We ran r2SCAN meta-GGA on KVF$_3$ (Pm$\bar{3}$m) (on the lattice of KMgF3) and found that its lowest optical phonon at the zone centre (negative if imaginary) is 151.5 cm⁻¹.
We ran DFT (PBEsol) on rock-salt ScAs (Fm-3m) (-1.2% biaxial strain in the (001) plane) and found that its lowest optical phonon at the zone centre (negative if imaginary) is 242.9 cm⁻¹, its resistivity from phonons at 300 K (in the basal plane) is 12.76 μΩ cm, its resistivity from phonons at 300 K (along c) is 14.08 μΩ cm, its electron-phonon coupling constant λ is 0.118 and its electrons' mean free path at 300 K is 28.66 nm. In experiments on unstrained ScAs (Fm-3m), the resistivity is 219 μΩ cm (powder, 300 K, four-lead).